{"formula": "BGa4P4Sb", "sg": "R3m", "xc": "PET-MAD-S 1.6 (machine-learned potential)", "shear modulus (Hill average) [GPa]": 46.91, "Young's modulus (Hill average) [GPa]": 117.5, "elastic constant C11 [GPa]": 134.5, "elastic constant C12 [GPa]": 45.80, "elastic constant C13 [GPa]": 43.51, "elastic constant C33 [GPa]": 182.9}
{"formula": "GeNbS3", "sg": "Pnma", "xc": "r2SCAN+rVV10", "field gradient Vzz (Ge) [×10²¹ V/m²]": -6.35, "field gradient's asymmetry (Ge)": 0.46, "quadrupole coupling size (Ge) [MHz]": 30.1, "highest NQR line (Ge) [MHz]": 4.93, "field gradient Vzz (Nb) [×10²¹ V/m²]": -4.94, "field gradient's asymmetry (Nb)": 0.88}
{"formula": "BaSrMgH6", "sg": "P3m1", "xc": "HSEsol", "calculated band gap [eV]": 3.66}
{"formula": "Hf3NbGa2", "sg": "Cmmm", "xc": "DFT-r2SCAN", "elastic constant (C44) [GPa]": 67.5, "elastic constant (C55) [GPa]": 92.3, "elastic constant (C66) [GPa]": 52.9}
{"formula": "Hf3Mn2Au", "sg": "P4/mmm", "xc": "DFT-r2SCAN", "volume [Å³/atom]": 18.2}
{"formula": "Li2In2SiSe6", "sg": "Cc", "case": "missing Si atom (v(Si)), in the growth that favours it most", "xc": "r2SCAN+rVV10 with HSE06 band edges", "remark": "further charges may be stable", "formation energy with Fermi level at valence band top (charge -4) [eV]": 10.15}
{"formula": "PdGeS4", "sg": "P2/m", "case": "at 2 GPa", "xc": "optPBE-vdW", "lowest optical phonon at the zone centre (negative if imaginary) [cm⁻¹]": 121.0}
{"formula": "AgIn4Sn4", "sg": "I-42m", "case": "119Sn Mössbauer parameters", "xc": "DFT-r2SCAN", "isomer shift against CaSnO3 or SnO2 (Sn) [mm/s]": 2.46, "quadrupole splitting (Sn) [mm/s]": 0.19, "field gradient Vzz (Sn) [×10²¹ V/m²]": -2.31, "field gradient's asymmetry (Sn)": 0.08}
{"formula": "K2MoF6", "sg": "P-3m1", "xc": "r2SCAN+U", "mean Bader basin volume (K) [Å³]": 18.7, "mean Bader basin volume (Mo) [Å³]": 10.2, "mean Bader basin volume (F) [Å³]": 14.7}
{"formula": "YZrFe2Ge2C", "sg": "Cm", "xc": "DFT-r2SCAN", "field gradient Vzz (Y) [×10²¹ V/m²]": -1.86, "field gradient's asymmetry (Y)": 0.84, "field gradient Vzz (Zr) [×10²¹ V/m²]": 3.38, "field gradient's asymmetry (Zr)": 1, "quadrupole coupling size (Zr) [MHz]": 14.4, "highest NQR line (Zr) [MHz]": 3.81}
{"formula": "ErBiW2O9", "sg": "Pnma", "xc": "DFT-r2SCAN", "remark": "4f levels left out", "energy above hull [meV/atom]": 2, "density [g/cm³]": 8.36, "formation energy with spin-orbit coupling [eV/atom]": -2.473}
{"formula": "BaHf2F11", "sg": "Ibam", "xc": "DFT-r2SCAN", "states at Fermi level with spin-orbit coupling [per eV per atom]": 0.84}
{"formula": "pyrite-type SiP2", "xc": "HSE06 with spin–orbit coupling", "undoped Seebeck coefficient (300 K) [μV/K]": 16, "undoped Seebeck coefficient (600 K) [μV/K]": 21, "undoped Seebeck coefficient (900 K) [μV/K]": 20}
{"formula": "NiRu2Ir9", "sg": "P4/mmm", "xc": "DFT-r2SCAN", "magnetisation [T]": 0.044, "spin polarisation at Fermi level [%]": 10}
{"formula": "K6OCl4", "sg": "R-3c", "xc": "r2SCAN+rVV10", "hole mass (along c) [m_e]": 8.1}
{"formula": "Sr2TiPt4Ge3", "sg": "P-4m2", "xc": "DFT-r2SCAN", "volume [Å³/atom]": 19.7}
{"formula": "Li2PbO3", "sg": "C2/c", "xc": "DFT-r2SCAN", "bulk modulus [GPa]": 92}
{"formula": "spinel Li2ZnCl4", "xc": "DFT-r2SCAN", "remark": "without LO-TO splitting", "highest zone-center phonon [cm-1]": 363, "expt.": "highest zone-centre phonon = 291 cm⁻¹ (powder, FT-Raman spectroscopy)"}
{"formula": "wurtzite GaN", "case": "Li–Al defect pair (Li(i)–Al(Ga))", "xc": "DFT-HSE06", "net spin moment (charge +1) [μB]": 0}
{"formula": "CeAu3Al7", "sg": "R-3c", "xc": "DFT-r2SCAN", "states at the Fermi level per eV per atom of its element (Ce 5d)": 0.29, "states at the Fermi level per eV per atom of its element (Ce 4f)": 1.09, "states at the Fermi level per eV per atom of its element (Au 5d)": 0.034, "states at the Fermi level per eV per atom of its element (Al 3p)": 0.14}
{"formula": "Ru2CoCuAl2", "sg": "P4/mmm", "xc": "r2SCAN+rVV10", "formation energy [eV/atom]": -0.23}
{"formula": "SrFe2O(BO3)2", "sg": "R32", "xc": "r2SCAN+U", "magnetic moment [μB/atom]": 0.00}
{"formula": "Ba2MgIn2Bi4", "sg": "C2/m", "xc": "r2SCAN+rVV10", "colour CIELAB (L*)": 75, "colour CIELAB (a*)": -1, "colour CIELAB (b*)": 1, "colour CIELAB (C*)": 2}
{"formula": "K2NaCu2Cl6", "sg": "C2/m", "xc": "r2SCAN+U+rVV10", "nearest neighbours (Cu–Cl) [Å]": 2.18, "nearest neighbours (Na–Cl) [Å]": 2.73, "nearest neighbours (K–Cl) [Å]": 3.10}